{"compound": "tetragonal BaMgAsF", "space_group": "P4/nmm, no. 129", "system": "K-on-Ba substitution", "method": "DD-RSH-CAM", "(0/-) thermodynamic transition level above the valence band edge [eV]": 0.09, "(0/-) thermodynamic transition level below the conduction band edge [eV]": 2.55}
{"compound": "orthorhombic Na3Pd", "space_group": "Pnma, no. 62", "method": "r2SCAN, from the optical spectrum", "intraband plasma energy ħω_p [eV]": 3.85}
{"compound": "Yb2IrIn8", "space_group": "P4/mmm", "method": "r2SCAN", "ε2^inter(3 eV)": 9.7, "ε2^inter(5 eV)": 6.1}
{"compound": "Mg2(CH2O2N)(BO3)", "space_group": "C2", "method": "HSE06", "computed lowest direct bandgap [eV]": 6.69}
{"compound": "orthorhombic YbPt2Si", "space_group": "Pnma, no. 62", "method": "r2SCAN", "computed band gap with SOC [eV]": 0.00}
{"compound": "monoclinic Ba3IrO6", "space_group": "P21/c, no. 14", "method": "r2SCAN+rVV10", "computed energy band gap [eV]": 0.71}
{"compound": "monoclinic Ta2Te3", "space_group": "C2/m, no. 12", "method": "r2SCAN", "SC gap [meV]": 0.085, "London penetration length [nm]": 150, "ξ [nm]": 480, "electronic specific heat coefficient γ including electron-phonon enhancement [mJ/(K² mol of formula units)]": 5.7, "DOS at EF summed over both spin channels [per eV per atom]": 0.33, "plasma frequency [eV]": 1.6}
{"compound": "monoclinic V2CuAl", "space_group": "P21/m, no. 11", "method": "r2SCAN", "electronic density of states at the Fermi level N(EF) [per eV per atom]": 0.54}
{"compound": "trigonal Mn2Co3Si", "space_group": "P-3m1, no. 164", "method": "rMS-RPBEl", "density of states N(E) averaged over approximately EF ± 0.2 eV [states/eV per atom]": 0.309, "degree of spin polarisation around EF [%]": 99.98, "largest atomic spin magnetic moment [Bohr magnetons]": 3.030}
{"compound": "tetragonal Ta2W2Cu", "space_group": "I4/mmm, no. 139", "method": "r2SCAN+rVV10", "formation energy [eV atom⁻¹]": 0.06}
{"compound": "tetragonal NdTbCu2O2Se2", "space_group": "P4mm, no. 99", "method": "r2SCAN", "formation energy [eV atom⁻¹]": -2.17}
{"compound": "hexagonal CaS (calcium sulphide)", "space_group": "P63/mmc, no. 194", "method": "r2SCAN", "Pugh's ratio B/G": 1.51, "longitudinal acoustic velocity [km/s]": 6.67, "shear-wave speed cs [km/s]": 3.95, "mean sound velocity vm [km/s]": 4.38, "Debye temperature θD [K]": 456, "minimum lattice thermal conductivity [W/m·K]": 0.99}
{"compound": "tetragonal ScRh4CuIn2", "space_group": "P4/mmm, no. 123", "method": "r2SCAN", "average Sc Bader charge [e]": 1.60, "average Rh Bader charge [e]": -0.73, "average Cu Bader charge [e]": 0.16, "average In Bader charge [e]": 0.57}
{"compound": "α-tin(II) sulfide", "system": "-1.2% biaxial strain in the (010) plane", "method": "r2SCAN", "V/N [Å³/atom]": 25.1, "experimental value": "unstrained SnS (Pnma): volume = 24.19 Å³/atom (diffraction)"}
{"compound": "rhombohedral K3RbBeAs2", "space_group": "R3m, no. 160", "method": "PBEsol", "bulk modulus B0 [GPa]": 17}
{"compound": "orthorhombic Ca3Ga2Ge2", "space_group": "Immm, no. 71", "method": "r2SCAN", "L*": 72, "a* (CIELAB colour)": 0.00, "CIELAB b* (+ yellow, − blue)": -4, "C*ab": 4}
{"compound": "Pnnm RuP2(010) on R-3m SrZrN2(10-14)", "method": "r2SCAN+rVV10", "work of separation per unit area [J m-2]": 1.10, "minimum interfacial distance [Å]": 1.64, "potential step due to the interface dipole [eV]": 2.66}
{"compound": "YPd8Pt4", "space_group": "I4/mmm", "method": "r2SCAN", "maximum ρλ over the transport axes [×10⁻¹⁶ Ω m²]": 14.4}
{"compound": "orthorhombic YNiIn2", "space_group": "Cmcm, no. 63", "system": "(001) surface, 3.6 Å film", "method": "mBEEF", "density of states N(E) averaged over approximately EF ± 0.2 eV [states/eV per atom]": 1.099}
{"compound": "orthorhombic Ca3SSe2", "space_group": "Immm, no. 71", "method": "PET-OMat-S (machine-learned potential)", "remark": "without LO-TO splitting", "highest phonon wavenumber at q = 0 (without LO–TO splitting) [cm-1]": 218}
{"compound": "tetragonal La2Fe2Al", "space_group": "P4/mbm, no. 127", "method": "r2SCAN", "La 5d PDOS at EF (states/eV/La atom)": 0.68, "La 4f PDOS at EF (states/eV/La atom)": 0.097, "Fe 3d PDOS at EF (states/eV/Fe atom)": 0.57, "Al 3p PDOS at EF (states/eV/Al atom)": 0.58}
{"compound": "orthorhombic La3Au9Ga2", "space_group": "Immm, no. 71", "method": "r2SCAN", "Ga 4s electron count per atom (filled states)": 1.4, "Ga 4s-band center vs. EF (occupied states) [eV]": -6.35, "Ga 4p electron count per atom (filled states)": 2.4, "Ga 4p-band center vs. EF (occupied states) [eV]": -3.45}
{"compound": "monoclinic HgZnSe2", "space_group": "Cm, no. 8", "method": "HSE06 with spin–orbit coupling", "intrinsic thermopower along the most conductive direction at 600 K [uV/K]": -409, "intrinsic thermopower along the most conductive direction at 900 K [uV/K]": -289, "S (undoped, second-best conducting axis, 600 K) [uV/K]": -613, "S (undoped, second-best conducting axis, 900 K) [uV/K]": -403, "intrinsic Seebeck coefficient along the least conductive principal axis at 600 K [uV/K]": -602, "intrinsic Seebeck coefficient along the least conductive principal axis at 900 K [uV/K]": -394}
{"compound": "trigonal SnPt3SSe7", "space_group": "P3m1, no. 156", "method": "HSE06+D3(BJ)", "density of states N(E) averaged over approximately EF ± 0.4 eV [states/eV per atom]": 0.065}
{"compound": "monoclinic MgGa2GeO6", "space_group": "C2/c, no. 15", "method": "r2SCAN", "mean Bader basin volume V_Bader of Mg [Å3]": 5.3, "mean Bader basin volume V_Bader of Ga [Å3]": 8.0, "mean Bader basin volume V_Bader of Ge [Å3]": 8.2, "mean Bader basin volume V_Bader of O [Å3]": 14.7}
{"compound": "rhombohedral SrMgNiGa", "space_group": "R3m, no. 160", "system": "La-on-Sr substitution, 1 in 8", "method": "GAM", "remark": "doubtful: it includes the strain energy of another functional's geometry", "energy of substitution [eV]": -0.48}
{"compound": "hexagonal BaSr3Sc2Ga2O10", "space_group": "P-62c, no. 190", "method": "r2SCAN", "formation energy [eV atom⁻¹]": -3.03}
{"compound": "orthorhombic Sn2IF3", "space_group": "C2221, no. 20", "method": "r2SCAN", "E_hull [meV atom⁻¹]": 0.0, "cohesive energy per atom [eV atom⁻¹]": 3.68, "ρ [g/cc]": 4.98, "formation energy per atom including spin-orbit coupling [eV atom⁻¹]": -1.931}
{"compound": "tetragonal Ni15CuAl4", "space_group": "P4/mmm, no. 123", "system": "neutral Al vacancy, site 2h at 0.5 0.5 0.2, Al-rich", "method": "r2SCAN", "defect formation enthalpy ΔHf [eV]": 3.52}
{"compound": "triclinic CaFeSi2O6", "space_group": "P-1, no. 2", "method": "r2SCAN+U shifted to the HSE06 gap", "long-wavelength limit of the optical refractive index n∞": 1.70, "high-frequency dielectric constant ε∞": 2.87, "index of refraction at 589 nm": 1.71, "long-wavelength birefringence": 0.015, "optical birefringence at 589 nm": 0.016, "Abbe's number": 56, "experimental value": "CaFeSi2O6 (hedenbergite, C2/c): refractive index = 1.74 (at 589 nm, mean refractive index); CaFeSi2O6 (hedenbergite, C2/c): size of the birefringence = 0.025 (single crystal, at 589 nm, natural mineral, gamma minus alpha)"}
{"compound": "orthorhombic Cu14ZnAs", "space_group": "Amm2, no. 38", "method": "r2SCAN", "formation energy [eV atom⁻¹]": 0.02}
{"compound": "monoclinic KDy(CO3)2", "space_group": "C2/c, no. 15", "system": "(001) surface, O-terminated, with O and O beneath, from the bulk band edges", "method": "HSE06", "remark": "4f levels left out", "surface electron affinity [eV]": 1.61}